r2SCAN+rVV10 predicts that the sodium magnesium antimonide NaMgSb in P4/nmm, no. 129 has a computed energy gap of 1.46 eV.
PBE+D3(BJ) predicts that Zn$_2$SSe in P$\bar{4}$m2, no. 115 has a computed energy gap of 1.63 eV.
r²SCAN predicts that Be(N$_3$)Br in P2$_1$/c, no. 14 has a computed energy gap of 4.41 eV.
Measurements on bulk TiO2 (anatase, I41/amd) find a band gap of 3.2 eV. HSEsol predicts that the (110) face of anatase titanium(IV) oxide in I4$_1$/amd, no. 141 (6.7 Å thick) has a computed energy gap of 3.68 eV.
HSE gives the gallium aluminum sulfide GaAlS$_3$ in C2/m, no. 12 a computed energy gap of 2.64 eV.
HSE gives Na$_7$AsTe$_2$ in I4/mmm, no. 139 a computed energy gap of 1.13 eV.
r2SCAN+rVV10 predicts that Tl$_4$Sn$_2$SiO$_3$(PO$_4$)$_2$ in P2$_1$, no. 4 has a computed energy gap of 2.67 eV.
Experimentally, unstrained C (graphite, P63/mmc) has a band gap of 0.0 eV (0 K). HSE predicts that graphite (carbon) in P6$_3$/mmc, no. 194 (sheared by +1.5% between the [1$\bar{1}$00] and [11$\bar{2}$0] axes) has a computed energy gap of 0.00 eV.
LDA gives a freestanding sheet of TiPtSe$_2$Te$_2$ a computed energy gap of 0.00 eV.
r²SCAN gives the radium lead oxide Ra$_3$PbO$_5$ in P4/ncc, no. 130 a computed energy gap of 0.79 eV.
r2SCAN+rVV10 predicts that the thallium gold sulfide TlAuS$_2$ in P4bm, no. 100 has a computed energy gap of 0.00 eV.
G0W0 with spin-orbit coupling predicts that RbGeH$_3$ (rubidium germyl) in P2$_1$/m, no. 11 has a computed energy gap of 4.46 eV.